Comparing methods with experiment: bulk modulus

ZrSiO4 (I41/amd): lab: 229.3 GPa (single crystal, 295 K, Voigt-Reuss-Hill average of measured adiabatic elastic constants); 227 GPa (zircon, single crystal, 298 K, assumed K' of 6.5; data considered anomalous, high-pressure X-ray diffraction); 223.9 GPa (zircon, 298 K, adiabatic); 225 GPa (zircon) | calculated: PBE 204 GPa; PBEsol 220.8 GPa; r2SCAN 226 GPa; HSE06 228 GPa; PBE0 229 GPa
defect chalcopyrite CdAl2S4 (I-4): lab: 44.6 GPa (tetragonal); 41.2 GPa (powder, 300 K, synchrotron X-ray diffraction in a diamond anvil cell) | calculated: r2SCAN+rVV10 46 GPa; PET-OMAD-S (machine-learned potential) 40.61 GPa; PBEsol 40.89 GPa; r2SCAN 44 GPa
open-framework Si (Si24): lab: 91 GPa (powder, synchrotron X-ray diffraction in a diamond anvil cell) | calculated: PBE 77.27 GPa; PBEsol 81.56 GPa; LDA 83.69 GPa; EDIP (force field) 91.64 GPa; r2SCAN 84.3 GPa
monoclinic Li2CO3: lab: 31.5 GPa (powder, high-pressure neutron diffraction) | calculated: HSE06 58 GPa; r2SCAN+rVV10 60.3 GPa; r2SCAN 60 GPa
TmTe (Fm-3m): lab: 38 GPa (single crystal, 300 K, from (c11+2c12)/3); 46 GPa; 46.5 GPa (298 K) | calculated: r2SCAN 72 GPa; r2SCAN+rVV10 76 GPa
kieserite (MgSO4·H2O): lab: 48.1 GPa (high-pressure XRD) | calculated: HSE06 54 GPa; r2SCAN+rVV10 62 GPa; r2SCAN 57.9 GPa
MoAlB MAB phase (Cmcm): lab: 232.9 GPa (layered orthorhombic MoAlB, ceramic, 300 K, resonant ultrasound spectroscopy) | calculated: PBEsol 220.9 GPa; r2SCAN+rVV10 228 GPa; r2SCAN 225 GPa; PBE 211 GPa; PET-OMAD-S (machine-learned potential) 200.2 GPa
cubic RbCaF3: lab: 50.33 GPa (cubic perovskite, 298 K, adiabatic, from single-crystal elastic constants, ultrasonic pulse); 50 GPa (295 K, high-pressure neutron powder diffraction) | calculated: r2SCAN 55.1 GPa; HSE06 50.7 GPa; PBEsol 52.7 GPa; PBE 47.3 GPa; PBE0 50.9 GPa
calcite-type FeBO3: lab: 200.1 GPa (rhombohedral calcite-type, low-pressure high-spin, single crystal, 298 K, single-crystal XRD); 223.5 GPa (trigonal, 298 K, adiabatic, Hill average from measured single-crystal stiffnesses, Brillouin scattering); 188 GPa (synchrotron powder XRD in a diamond anvil cell at room temperature) | calculated: r2SCAN 193 GPa; r2SCAN+rVV10 199 GPa; r2SCAN+U+rVV10 201 GPa; r2SCAN+U 196 GPa; HSE06 198 GPa
boron subarsenide (B6As): lab: 150 GPa (powder, 300 K, synchrotron X-ray diffraction in a diamond anvil cell) | calculated: the RPA on the bulk modulus (on r2SCAN's orbitals) 191 GPa; r2SCAN+rVV10 193 GPa; AFQMC on the volume (with the RPA's size correction and r2SCAN's curve) 195.4 GPa; r2SCAN 191 GPa
Fe3Al2Si3 (P-1): lab: 152 GPa (polycrystal, 98% dense, ultrasonic sound velocities) | calculated: r2SCAN 187 GPa; PBEsol 186 GPa; the RPA on the bulk modulus (on r2SCAN's orbitals) 165.6 GPa; r2SCAN+rVV10 190 GPa
alpha-NbO2 (I41/a): lab: 234.55 GPa (tetragonal, 298 K, isothermal, Hill average from single-crystal constants, ultrasonic pulse); 230 GPa (distorted rutile (alpha), powder, equation of state from x-ray diffraction); 236 GPa (distorted rutile (alpha), single crystal, ultrasonic measurements); 235 GPa | calculated: HSEsol 260 GPa; PBEsol 227 GPa; HSE06 242.7 GPa; r2SCAN 237 GPa; LDA 236 GPa
Lu2O3 (Ia-3): lab: 139.74 GPa (Mn2O3 type, polycrystal, 293 K, adiabatic, 96% dense, resonance); 139 GPa (293 K); 161 GPa (powder, sonic resonance) | calculated: PBE0 160 GPa; PBEsol 161 GPa; LDA 174 GPa; vdW-DF2 140 GPa; r2SCAN 163 GPa
defect wurtzite C2HN3: lab: 258 GPa (defect wurtzite) | calculated: r2SCAN 276 GPa
ThGeO4 (I41/a): lab: 186 GPa (powder, synchrotron XRD in diamond-anvil cell); 184 GPa (scheelite) | calculated: r2SCAN+rVV10 194 GPa; r2SCAN 189 GPa